Simulation summary

When TiNbC [R3m] is calculated with DFT-PBEsol, the V/N is 13 A^3/atom.
We ran r2SCAN+rVV10 on Pt<sub>2</sub>Bi<sub>2</sub>Te [P2<sub>1</sub>/m] and found that its V/N is 25 A^3/atom.
When Ag3Au4 [I4/mmm] is calculated with DFT (r2SCAN), the V/N is 18 A^3/atom.
When Na3Cd2AuO6 [C2/m] is calculated with DFT (r2SCAN), the V/N is 12 A^3/atom.
When SrMgSi<sub>2</sub> [Pnma] is calculated with DFT (r2SCAN), the V/N is 23 A^3/atom.
We ran r2SCAN+rVV10 on CoFeSe2 [P-4m2] and found that its V/N is 20 A^3/atom.
When CsMgBiPo<sub>3</sub> [P2<sub>1</sub>/m] is calculated with r2SCAN+rVV10, the V/N is 42 A^3/atom.
We ran DFT (r2SCAN) on SmAuAs<sub>2</sub> [Cmce] and found that its V/N is 21 A^3/atom.
When K<sub>4</sub>PdP<sub>2</sub>S<sub>8</sub> [P-1] is calculated with B3LYP, the V/N is 29 A^3/atom.
When YBiV<sub>2</sub>O<sub>8</sub> [I-4m2] is calculated with rVV10, the V/N is 14 A^3/atom.
When Sr<sub>3</sub>NiP<sub>2</sub> [Pnma] is calculated with r2SCAN+rVV10, the V/N is 25 A^3/atom.
We ran r2SCAN+rVV10 on La2Te4SeS [Amm2] and found that its V/N is 29 A^3/atom.
When Ni<sub>4</sub>SnSiO<sub>8</sub> [F-43m] is calculated with hybrid DFT (HSE06), the V/N is 10 A^3/atom.
We ran r2SCAN+rVV10 on K3Na2I3Br2 [I4/mmm] and found that its V/N is 40 A^3/atom.
When La2GeS [I41/amd] is calculated with DFT (r2SCAN), the V/N is 28 A^3/atom.
We ran r2SCAN+U on YFeF<sub>6</sub> [Fm-3m] and found that its V/N is 17 A^3/atom.
When Hf<sub>3</sub>VFe<sub>8</sub> [R3m] is calculated with DFT (r2SCAN) (remark: doubtful), the V/N is 14 A^3/atom.
We ran r2SCAN+U on LiUIBr4 [C2/m, no. 12] and found that its V/N is 42 A^3/atom.
When CsTaW3Te2S6 [P-6m2] is calculated with r2SCAN+rVV10, the V/N is 26 A^3/atom.
When NaCaMn2(HPO4)2(PO4) [C2/c] is calculated with r2SCAN+U, the V/N is 11 A^3/atom. In experiments on it, the volume is 11.26 Å³/atom (diffraction).
We ran mBEEF on CsHO [Cmc2<sub>1</sub>] and found that its V/N is 21 A^3/atom.
When CuNbAl<sub>2</sub> [P4/mmm] is calculated with DFT (r2SCAN), the V/N is 15 A^3/atom.
When SrCoGaO<sub>6</sub> [P-31c] is calculated with DFT-PBEsol, the V/N is 13 A^3/atom.
We ran hybrid DFT (HSE06) on SnCSi<sub>3</sub> [Cm] and found that its V/N is 18 A^3/atom.
When B27 hafnium monoboride is calculated with DFT (r2SCAN), the V/N is 13 A^3/atom.
When Hf<sub>4</sub>Zr<sub>3</sub>N<sub>8</sub> [C2/m] is calculated with DFT (r2SCAN), the V/N is 12 A^3/atom.
When Si<sub>2</sub>GeSn [R3m] is calculated with OFR2, the V/N is 24 A^3/atom.
We ran DFT (r2SCAN) on ZnWMoO<sub>6</sub> [P4<sub>2</sub>nm] and found that its V/N is 11 A^3/atom.
When Pt<sub>3</sub>TeS<sub>5</sub> [Cm] (+1.5% axial strain in the [010] direction) is calculated with r2SCAN+D3(BJ), the V/N is 20 A^3/atom.
We ran DFT (r2SCAN) on Hf<sub>2</sub>ZrSiO<sub>8</sub> [P-42m] and found that its V/N is 10 A^3/atom.
We ran PET-OMat-S (machine-learned potential) on cubic BaZrO3 [Pm-3m] and found that its V/N is 15 A^3/atom. Measurements on it find a volume of 14.73 Å³/atom (diffraction).
We ran DFT (r2SCAN) on LaMg6In4 [P-6m2] and found that its V/N is 25 A^3/atom.